Computed values

| crystal | symmetry | system | observed | method | remark | result |
|---|---|---|---|---|---|---|
| AlBN2 | Pmm2, no. 25 | pressure: 4.5 GPa | - | PBE0 | - | calculated direct band gap 4.630 eV |
| defect chalcopyrite ZnGa2S4 | - | temperature: 300, bands: hse06, carriers: holes, doping: 19 | - | strained cells' stresses (r2SCAN) | - | input longitudinal modulus for the AMSET calculation 94 GPa |
| BaCaPb | P63/mmc | - | - | DFT (PBE) | - | mean atomic volume 38.8 A^3/atom |
| NaLi2H3 | P-3m1, no. 164 | - | - | r2SCAN meta-GGA | - | ρ 1.11 g/cm3; ΔE vs. competing phases 41 meV/atom; cohesive energy 2.24 eV per atom |
| cubic LuH2 | - | (001) biaxial strain, ε = +2.25% | unstrained LuH2 (Fm-3m): highest zone-centre phonon 1200 cm⁻¹ (powder, Raman spectroscopy) | PET-MAD-S 1.6 (machine-learned potential) | without LO-TO splitting | highest phonon wavenumber at q = 0 (without LO–TO splitting) 1209 cm^-1 |
| calcite LuBO3 | R-3c | - | - | DFT (PBEsol) | - | bulk modulus 156 GPa |
| BaCo6Ni6B6 | R-3m, no. 166 | - | - | r2SCAN meta-GGA | - | shear modulus 113.1 GPa; modulus of elasticity in tension 283 GPa |
| rhombohedral AgBiSe2 | R-3m | - | AgBiSe2 (P-3m1): density 7.95 g/cm³ (300 K, X-ray density) | r2SCAN+rVV10 | - | ρ 8.06 g/cm3; ΔE vs. competing phases -7 meV/atom |
| NaAgSb | F-43m, no. 216 | - | - | r2SCAN meta-GGA | - | optical transmission window width above the lowest-energy plasmon 0.00 eV; width of the photon-energy interval showing hyperbolic behaviour 0.00 eV; C*_ab 55; lightness index L* 64; red–green coordinate a* 32; CIE b* 44 |
| dolomite (CaMgC2O6) | - | (0001) biaxial strain, ε = -1% | - | DFT (PBEsol) | - | E_strained − E_unstrained 1.575 meV/atom; mean biaxial stress (tension positive) -2.123 GPa |
| Ta2CuAl | P4/mmm, no. 123 | - | - | r2SCAN meta-GGA | without LO-TO splitting | highest phonon wavenumber at q = 0 (without LO–TO splitting) 313 cm^-1 |
| Au/BeTe(1 ML)/GaP(110) | - | - | - | DFT (PBEsol) | - | W_sep 1.35 J m⁻² |
| AlB2 | - | (11-20) slab, t ≈ 8 Å, outermost Al atoms replaced with Mn | - | DFT (PBEsol) | - | calculated energy band gap 0.00 eV |
| Sr4NiAu | P2_1/c, no. 14 | - | - | r2SCAN meta-GGA | - | intermediate principal plasma energy normalized to the largest 0.96; ⟨ε_2^inter⟩ (λ = 800–2500 nm) 29.1; ⟨σ_abs⟩/V over the 700–1350 nm band for a small sphere in H₂O 8.7 μm² per μm³; ⟨σ_abs⟩/V over the 400–700 nm band for a small sphere in H₂O 46.0 μm² per μm³ |
| NbMo2ReS8 | Pm, no. 6 | 2D slab, number of layers: 1 | - | PET-MAD-S 1.6+D3(BJ) (machine-learned potential) | - | energy of cleavage 0.48 J m⁻² |
| CsNb(PO4)2 | C2/m | - | - | DFT (PBE) | - | net magnetic moment μ 0.00 μ_B/atom |
| Ba2P7I | P2_1/m, no. 11 | - | - | r2SCAN+rVV10 | - | net magnetic moment μ 0.00 μ_B/atom |
| MAX-phase Mo2GaC | - | - | - | r2SCAN meta-GGA | - | mean atomic volume 13.2 A^3/atom |
| Na4LiAlS4 | I222, no. 23 | - | - | HSE06 hybrid DFT | - | formation energy -1.32 eV per atom |
| YOs2 | Fd-3m, no. 227 | - | - | r2SCAN meta-GGA | - | ρ 14.51 g/cm3; cohesive energy 7.07 eV per atom; density of states at the Fermi level 1.046 per eV per atom |
| face-centered cubic Ir | - | (001)-plane biaxial strain: +3%, cell clamped out of plane | unstrained Ir (Fm-3m): resistivity 5.3 μΩ cm (293 K), electron–phonon coupling constant 0.34 (by McMillan's formula); unstrained Ir (fcc, Fm-3m): resistivity 4.9 μΩ cm (298 K) | r2SCAN meta-GGA | - | phonon-limited basal-plane resistivity at room temperature 6.844 μΩ cm; phonon-induced electrical resistivity in the c direction at room temperature 7.098 μΩ cm; λ_e-ph 0.551; average distance an electron travels between collisions at room temperature 6.020 nm |
| Mg2Ni2H3 | R-3m, no. 166 | - | - | r2SCAN meta-GGA | - | ρ 4.45 g/cm3; cohesive energy 3.02 eV per atom; density of states at the Fermi level 0.228 per eV per atom |
| Tl2LaI5 | P21/m | - | - | r2SCAN+rVV10, averaged at 300 K | - | average effective mass of holes 0.54 m0 |
| RbSbTeO6 | Imma, no. 74 | - | - | r2SCAN meta-GGA | - | mean atomic volume 14.7 A^3/atom |